When triclinic CuLi₃NbO₅ [P1̄] is calculated with DFT (r2SCAN) (remark: the magnetic order is undecided), the largest site-resolved magnetic moment is 0.65 μ_B, the magnetisation μ_0M is 0.00 T and the ferromagnetic stabilization energy relative to the lowest competing magnetic order is 0.0 meV per magnetic atom.
We ran DFT (PBEsol) on wurtzite zinc sulphide and found that its VRH shear modulus G is 33.87 GPa, its polycrystalline Young's modulus (Hill) is 88.96 GPa, its C11 is 127.0 GPa, its C12 is 60.75 GPa and its C13 is 47.04 GPa. As measured, it has a shear modulus of 33.3 GPa (single crystal), a Young's modulus of 87.3 GPa (single crystal), a C11 of 122 GPa (single crystal, ultrasonic), a C12 of 66.3 GPa and a C13 of 45 GPa (wurtzite (2H), single crystal, 298 K).
When orthorhombic BCoTa [Pnma] is calculated with DFT (r2SCAN), the modulus of elasticity in shear is 175.3 GPa and the elastic modulus (E) is 438 GPa.
When rhombohedral AgCdN₃O₆ [R3] is calculated with DFT (r2SCAN), the calculated band-gap energy is 2.11 eV.
We ran SevenNet-0 (machine-learned potential) on trigonal C₃Hf₂Ti [P3̄m1] and found that its VRH shear modulus G is 143.6 GPa, its polycrystalline Young's modulus (Hill) is 360.9 GPa, its C11 is 440.9 GPa, its C12 is 145.3 GPa, its C13 is 167.9 GPa and its C33 is 383.1 GPa.
When Li8PbO6 [R-3] is calculated with hybrid DFT (HSE06), the formation energy from the elements is -1.73 eV per atom.
We ran G0W0@HSE06 on rhombohedral CrFeO₃ [R3̄] (start: HSE06) and found that its bandgap from single-shot GW on top of HSE06 is 3.04 eV, its G0W0/HSE06 lowest spin-allowed direct bandgap is 3.10 eV, its spin splitting of the conduction band edge (HSE06+G0W0) is 2.11 eV and its valence band edge spin splitting (HSE06+G0W0) is 1.03 eV. Experiment gives CrFeO3 (alloy, R-3c) a band gap of 1.67 eV (diffuse reflectance at room temperature).
When AlB2-type zirconium diboride is calculated with DFT (PBEsol), the bulk modulus K is 251 GPa. Measurements on ZrB2 (P6/mmm) find a bulk modulus of 218 GPa.
We ran r2SCAN+rVV10 on B-V2O5 [C2/c] and found that its net magnetization is 0.00 μ_B/atom.
When zinc-blende ZnSe [F-43m] is calculated with DFT (r2SCAN), the m_h* along the heaviest direction is 0.652 m₀ and the separation ΔE between the top valence band and the next lower band at the hole band edge is 0.00 eV. When it is measured, the hole mass is 0.6 m_e (zincblende, 300 K).
When rhombohedral Po₂Sb₂Se [R3̄m] is calculated with rev-vdW-DF2, the formation energy from the elements is -0.12 eV per atom.
When monoclinic BiPo₃Sc [C2/m] is calculated with DFT (r2SCAN), the volume per atom is 36.3 Å³ per atom.